First-principles data

crystal, space group, method, result, expt.
As1 C1 Sc2, "P6_3/mmc, No. 194", r2SCAN, energy above the convex hull 122 meV/atom; cohesive energy per atom 5.61 eV/atom; D(E_F) 0.24 per eV per atom; Sommerfeld constant without mass enhancement 2.32 mJ/(mol K²); density ρ 4.51 g cm⁻³, -
pyrochlore La2Hf2O7, -, "r2SCAN, quasi-harmonic to first order, at constant pressure, with the electrons' part, if any", r2SCAN-calculated heat capacity Cp at 300 K 227 J/(mol K), "heat capacity 229.4 J/(mol K) (298.15 K, adiabatic calorimetry)"